Simulation summary

With r2SCAN meta-GGA, we obtain for the a-Sc<sub>0.9</sub>Sr<sub>0.1</sub>O<sub>1.45</sub>/4H-SiC interface (remark: a learned potential made the glass) an insulator density of 3.63 g/cm³ and an insulator's optical permittivity of 3.91.
With r²SCAN with HSE06 band edges, we obtain for Mg on Cu's site in Cu2AlBSe4 (I-4) (site 2c at 0 0.5 0.25) an emission width at 300 K (hole capture at charge -1) of 0.35 eV.
Calculations on FrAg<sub>2</sub>CuSe<sub>2</sub> (C2/m) with r²SCAN+rVV10 shifted to the HSE06 gap yield an onset of direct absorption at 1 per μm of 2.87 eV, a calculated onset above band gap of 0.26 eV, an onset of direct absorption at 10 per μm of 3.20 eV, a direct absorption at 589 nm of 0.00 per μm and an efficiency of an ideal solar cell 0.5 μm thick by direct absorption of 5.4 %.
With r²SCAN with HSE06 band edges, we obtain for a Mg atom occupying a La lattice site in Ba<sub>2</sub>LaTaO<sub>6</sub> (P2<sub>1</sub>/c) a zero phonon line (electron capture at charge 0) of 4.11 eV, a relaxation energy (electron capture at charge 0) of 1.26 eV, a mean phonon energy (electron capture at charge 0) of 45 meV, a lower bound on the Huang Rhys factor (electron capture at charge 0) of 28.2, a classical barrier to nonradiative capture (electron capture at charge 0) of 1.61 eV and an emission peak if radiative (electron capture at charge 0) of 2.85 eV.
Calculations on the complex formed by a C atom occupying a Si lattice site and a Ge atom occupying a Si lattice site in beta-Si<sub>3</sub>N<sub>4</sub> with r2SCAN meta-GGA yield a transition level above valence band (+1/0) of 0.09 eV, a transition level above valence band (0/-1) of 3.37 eV and a transition level above valence band (-1/-2) of 3.61 eV.
With r2SCAN meta-GGA, we obtain for YCu<sub>3</sub>As<sub>2</sub> (P-3m1) (on the lattice of YCu3P2) a mean distance to the nearest neighbour of 2.467 Å and a mean distance from the As site to its 3 nearest neighbours of 2.373 Å.
With r2SCAN meta-GGA, we obtain for Nb<sub>14</sub>InSn (Cmmm) an absorption of a small sphere in water (400 to 700 nm) of 13 μm²/μm³ and an absorption of a small sphere in water (700 to 1350 nm) of 3.6 μm²/μm³.
With r²SCAN with HSE06 band edges, we obtain for a Cr atom occupying a Sc lattice site in ScTiSbO<sub>6</sub> (P-31c) (in the growth that favours it most) a formation energy with Fermi level in mid gap of 0.86 eV.
With DFT (PBEsol), we obtain for CaBe2Ge2-type UCo<sub>2</sub>P<sub>2</sub> a calculated band gap of 0.00 eV.
Calculations on Pd<sub>5</sub>Zn<sub>2</sub>As (Pbam) with r2SCAN meta-GGA yield a field gradient Vzz (Zn) of 3.12 ×10²¹ V/m², a field gradient's asymmetry (Zn) of 0.00, a quadrupole coupling size (Zn) of 9.19 MHz, a highest NQR line (Zn) of 2.76 MHz, a field gradient Vzz (As) of 7.87 ×10²¹ V/m² and a field gradient's asymmetry (As) of 0.34.
With r²SCAN+rVV10 shifted to the HSE06 gap, we obtain for ZrSn2F8 (C2/m) a refractive index at 589 nm (at 32° from c) of 1.68, a refractive index at 589 nm (along b) of 1.72 and a refractive index at 589 nm (at 16° from a) of 1.76.
Calculations on delafossite CuTaN2 (R-3m) with HSE06 hybrid DFT yield a calculated least direct gap of 1.75 eV and a calculated band gap with spin-orbit coupling of 1.45 eV. In experiments on it, the optical gap is 1.5 eV (powder, diffuse reflectance).
Calculations on Mn<sub>2</sub>Mo<sub>3</sub>Pt<sub>2</sub>Ni<sub>3</sub> (P4/mmm) with AM05 yield a density of states within about 0.2 eV of the Fermi level of 0.881 states/eV per atom, a spin polarisation near the Fermi level of -9.44 % and a largest spin moment on one atom of 3.241 μB.
With MACE-MPA-0 (machine-learned potential), we obtain for Cd<sub>2</sub>Hg<sub>4</sub>Zn<sub>6</sub>Te<sub>5</sub>Se<sub>7</sub> (C2) a volume of 29.4 Å³ per atom.
With r²SCAN + spin-orbit coupling, we obtain for K<sub>2</sub>S<sub>5</sub> (P2<sub>1</sub>2<sub>1</sub>2<sub>1</sub>) a undoped conductivity over relaxation time (a, 900 K) of 4.4e-05 ×10¹⁸ per Ω m s and a undoped conductivity over relaxation time (b, 900 K) of 4.4e-05 ×10¹⁸ per Ω m s.
With r2SCAN meta-GGA, we obtain for BaAl<sub>2</sub>Sb<sub>2</sub>O<sub>7</sub> (R32) an energy above hull of 2 meV/atom, a cohesive energy of 5.40 eV/atom, a density of 4.39 g/cm³ and a formation energy with spin-orbit coupling of -2.542 eV/atom.
With HSE06 + spin-orbit coupling, we obtain for free carriers (electrons) in CdSnGeAsP (P1) a Seebeck coefficient at 600 K (doping 1e+18 per cm³) of -64 μV/K, a Seebeck coefficient at 600 K (doping 1e+19 per cm³) of -113 μV/K, a Seebeck coefficient at 600 K (doping 1e+20 per cm³) of -146 μV/K and a Seebeck coefficient at 600 K (doping 1e+21 per cm³) of -56 μV/K.
With r2SCAN meta-GGA, we obtain for AgIn<sub>2</sub>AsS<sub>2</sub> (I-4m2) (remark: doubtful: the gap is so narrow that the bands may be inverted) a hole mass (harmonic mean over directions) of 0.128 m_e.
With r2SCAN meta-GGA, we obtain for BaScPt2Zn (I-4m2) a unscreened plasma energy of free electrons of 3.45 eV, a least unscreened plasma energy over polarisations of 3.26 eV, a lowest plasmon of 7.85 eV, a plasmonic quality −ε1/ε2 at 633 nm of 0.24, a sunlight absorbed by an opaque piece of 47 % and a daylight through a 10 nm film of 41 %.
Calculations on NiPt<sub>2</sub>Zn<sub>4</sub> (R-3m) with r2SCAN meta-GGA yield an absorption of a small sphere in water (400 to 700 nm) of 20 μm²/μm³ and an absorption of a small sphere in water (700 to 1350 nm) of 4.3 μm²/μm³.
With r2SCAN meta-GGA, we obtain for ordered In<sub>0.5</sub>Ga<sub>0.25</sub>Al<sub>0.25</sub>Te (C2) a lowest optical phonon at the zone centre (negative if imaginary) of 22.83 cm⁻¹.
Calculations on Sc4RhIn3 (P4/mmm) with r2SCAN meta-GGA yield a states at the Fermi level of 0.55 per eV per atom.
With r2SCAN meta-GGA, we obtain for Ho4GaSbS9 (Aea2) an energy of formation of -1.80 eV per atom.
Calculations on Cr<sub>3</sub>Ni<sub>12</sub>Zn (P4/mmm) with r2SCAN meta-GGA yield a volume of 11.0 Å³ per atom.
Calculations on Cu<sub>3</sub>TaTe<sub>3</sub>Se (R3m) with HSE06 + spin-orbit coupling yield a undoped Seebeck coefficient (900 K) of 419 μV/K.
Calculations on Y<sub>2</sub>PtCuGa<sub>4</sub> (Amm2) with r2SCAN meta-GGA yield a unscreened plasma energy of free electrons of 3.39 eV, a least unscreened plasma energy over polarisations of 2.67 eV, a lowest plasmon of 14.27 eV, a sunlight absorbed by an opaque piece of 45 %, a daylight through a 10 nm film of 22 % and a width of hyperbolic range of 0.00 eV.
With r²SCAN+U shifted to the HSE06 gap, we obtain for CaMn<sub>2</sub>O<sub>4</sub> (Fddd) a refractive index at 589 nm (along a) of 2.16, a refractive index at 589 nm (along b) of 2.24 and a refractive index at 589 nm (along c) of 1.88. In experiments on CaMn2O4 (marokite, Pbcm), the refractive index is 2.42 (at 589 nm, greatest principal value, approximate) and the refractive index is 2.07 (at 589 nm, least principal value).
With r²SCAN+rVV10, we obtain for 22Al<sub>2</sub>O<sub>3</sub>·40.2ZrO<sub>2</sub>·37.8HfO<sub>2</sub> glass (remark: a learned potential made the glass) a density of 6.206 g/cm³, a Young's modulus of 143.778 GPa, a mean coordination of the cations of 5.858, a mean bond length of 2.035 Å and a formation energy of -3.532 eV/atom.
Calculations on Ba<sub>2</sub>MgO<sub>3</sub> (C2/c) with r²SCAN+rVV10 yield a net moment of 0.00 μB per atom.
Calculations on Tl3La2ScTe6 (C2/m) with r²SCAN+rVV10 yield a mean Bader charge (Tl) of 0.49 e, a mean Bader charge (La) of 1.72 e, a mean Bader charge (Sc) of 1.71 e and a mean Bader charge (Te) of -1.10 e.
With r²SCAN+rVV10, we obtain for BaPbOS (Pca2<sub>1</sub>) an energy above hull of 73 meV/atom, a cohesive energy of 4.61 eV/atom, a density of 6.19 g/cm³ and a formation energy with spin-orbit coupling of -1.753 eV/atom.
Calculations on V<sub>2</sub>CuAu (P4mm) with r2SCAN meta-GGA yield an elastic constant (C11) of 198 GPa, an elastic constant (C12) of 125 GPa, an elastic constant (C13) of 106 GPa, an elastic constant (C33) of 227 GPa, an elastic constant (C44) of 67.0 GPa and an elastic constant (C66) of 120 GPa.